Computed values

F6MoNaRb2 (Fm-3m) by r2SCAN+U → minimum Mo–F interatomic distance 2.06 Å, minimum Na–F interatomic distance 2.25 Å, minimum Rb–F interatomic distance 3.05 Å
C6H6Au2N4Sn (C2/c) by r2SCAN+rVV10 shifted to the HSE06 gap → E_onset (direct absorption, α = 1/μm) 2.80 eV, calculated onset energy in excess of the band gap Eg 0.02 eV, E_onset (direct absorption, α = 10/μm) 2.81 eV, direct contribution to the absorption coefficient at 589 nm 0.00 per μm, ideal solar cell efficiency η (thickness L = 0.5 μm, direct absorption) 7.1 %
beta-platinum(IV) oxide (Pnnm), Sm-on-Pt substitution by r2SCAN with HSE06 band edges → non-4f unpaired-electron count for net charge 0 1, non-4f unpaired-electron count for net charge -1 0.00
hexagonal C (0001)/CaSe (100) by r2SCAN+rVV10 → shortest interatomic distance across the interface 3.70 Å, interface dipole barrier -0.253 eV
Y2MnIr4P3 (P-4m2) by r2SCAN → absolute local spin moment on Mn including SOC 3.10 Bohr magnetons
Sb3ScTe6 (P21/m) by HSE06+D3 → net magnetization 0.00 μB per atom
CuMnO6Sr3 (C2/c) by r2SCAN+U → mean atoms-in-molecules (AIM) basin volume for Sr 15.9 Å³, mean atoms-in-molecules (AIM) basin volume for Cu 11.3 Å³, mean atoms-in-molecules (AIM) basin volume for Mn 6.6 Å³, mean atoms-in-molecules (AIM) basin volume for O 13.2 Å³
Ag4LaSr3 (P4/mmm) by r2SCAN (remark: metallic, and in good metals electrons carry most of the heat) → ratio of bulk modulus to shear modulus 2.16, longitudinal wave speed cL 3.09 km/s, transverse acoustic velocity 1.65 km/s, average speed of sound 1.85 km/s, Debye temperature (ΘD) 179 K, κ_min 0.38 W m-1 K-1
V3CoRu2 (P4/mmm) by r2SCAN → real part of the dielectric constant at a wavelength of 633 nm 22, imaginary permittivity ε″ at 633 nm 44
cubic Laves phase Os2Pr by r2SCAN → wavelength of the dip in R(λ) 520 nm, minimum reflectance of the dip 64 %
CsIrS2 (P63/mmc) by PET-MAD-S 1.6 (machine-learned potential) → E_f -0.82 eV atom⁻¹
Mg5Pd6Y (Cmmm) by r2SCAN → density 7.00 g/cc, formation energy ΔEcp relative to the most competing phases 24 meV atom⁻¹, cohesive energy 3.83 eV atom⁻¹, electronic DOS g(EF) 0.41 per eV per atom
B2K3Nb3O12 (P31m) by r2SCAN → volume per atom 13.3 Å³/atom; vs lab value: volume = 13.16 Å³/atom (diffraction)
MgO6Si2V (C2/c) by r2SCAN+U and HSE06 → static εr 6.2
(010) AuBa8IrPt2 surface (Cmmm), terminated by Ba over Ba and Ba4IrPt2Au by r2SCAN → vertical relaxation of surface barium (negative towards the centre of the slab) -0.20 Å
C6H3CsN2O6 (P-1), n-type carriers by r2SCAN + SOC → maximum S²σ/τ at 300 K 7.8 ×10¹⁰ W/(m K² s), maximum S²σ/τ at 600 K 7.5 ×10¹⁰ W/(m K² s), maximum S²σ/τ at 900 K 6.2 ×10¹⁰ W/(m K² s)
Ca2O7Rh2 (Fd-3m) by r2SCAN → volume magnetization μ0M 0.35 T, spin polarization at the Fermi level -100 %
Ag3F8P (C222) by r2SCAN+rVV10 shifted to the HSE06 gap → n(0) 1.58, electronic dielectric constant 2.50, 589 nm refractive index 1.60, birefringence in the long-wavelength limit 0.017, Δn at 589 nm 0.014, Abbe number Vd 30
SrAm2(PO4)2 (R-3m) by r2SCAN → minimum P–O interatomic distance 1.53 Å, minimum Am–O interatomic distance 2.48 Å, minimum Sr–O interatomic distance 2.58 Å
ordered LiTa0.5Nb2.5O8 (P1) by r2SCAN → volume per atom 11.5 Å³/atom
Bi2CaO4 (C2/m), holes by HSE06 + SOC → thermoelectric power at 300 K and a carrier density of 1e+18 cm⁻³ 700 μV K⁻¹, thermoelectric power at 300 K and a carrier density of 1e+19 cm⁻³ 502 μV K⁻¹, thermoelectric power at 300 K and a carrier density of 1e+20 cm⁻³ 305 μV K⁻¹, thermoelectric power at 300 K and a carrier density of 1e+21 cm⁻³ 120 μV K⁻¹
A-type yttrium(III) oxide (P-3m1), La-on-Y substitution by HSE06 → (-/2-) level relative to the valence band maximum 5.54 eV, (-/2-) level's depth below the conduction band minimum 0.20 eV
Ga5InSb6 (P3m1) by HSE06 → calculated direct band gap 0.402 eV
hexagonal C (0001)/V3Sn (100) by r2SCAN+rVV10 → shortest interatomic distance across the interface 2.26 Å, CPD 0.53 eV
Sr2Pt4AgZn3 (P-4m2) by r2SCAN → abs. cross section per particle volume (small sphere in water, 400–700 nm) 20 μm²/μm³, abs. cross section per particle volume (small sphere in water, 700–1350 nm) 4.8 μm²/μm³
AgLa6Ni (I4/mmm) by r2SCAN → E_f -0.09 eV atom⁻¹
antiperovskite BiNSr3, Bi on the N site by r2SCAN+rVV10 with HSE06 band edges → ZPL energy for electron capture by the +1 charge state 0.75 eV, Franck-Condon shift dFC for capture of an electron by a center of charge +1 0.17 eV, vertical emission energy for radiative electron capture by the +1 state 0.59 eV, emission bandwidth at 300 K for electron capture by a center of charge +1 0.22 eV
SiGe (Ge fraction 0.625)/Si heterojunction, (110) orientation, at the in-plane lattice constant of Ge by HSE06 + SOC → CBM of Si relative to Si0.375Ge0.625 -0.391 eV, VBM of Si0.375Ge0.625 relative to Si 0.333 eV, calculated band gap Eg of Si0.375Ge0.625 0.903 eV, calculated band gap Eg of Si 0.845 eV
Al2NY6 (Fm-3m) by r2SCAN → abs. cross section per particle volume (small sphere in water, 400–700 nm) 23 μm²/μm³, abs. cross section per particle volume (small sphere in water, 700–1350 nm) 5.6 μm²/μm³
Zr2Ga (I4/mcm) by HSEsol → lattice parameter a 6.644 Å, length of lattice vector c 5.390 Å; vs lab value: a = 6.712, c = 5.443 Å (CuAl2 type)
CuLa3Si2 (Pnma) by r2SCAN → lanthanum 5d density of states at the Fermi energy per eV per lanthanum atom 0.67, lanthanum 4f density of states at the Fermi energy per eV per lanthanum atom 0.056, copper 3d density of states at the Fermi energy per eV per copper atom 0.075, silicon 3p density of states at the Fermi energy per eV per silicon atom 0.15
Bi2Pb2Se5 (P-3m1) by r2SCAN+rVV10 → χ (monolayer) 4.97 eV, monolayer thickness t (top to bottom atomic plane) 14.17 Å, layer strain upon isolation from the bulk -0.3 %, layer-to-layer distance in the crystal 16.88 Å, nearest atom-pair distance across the interlayer gap 3.67 Å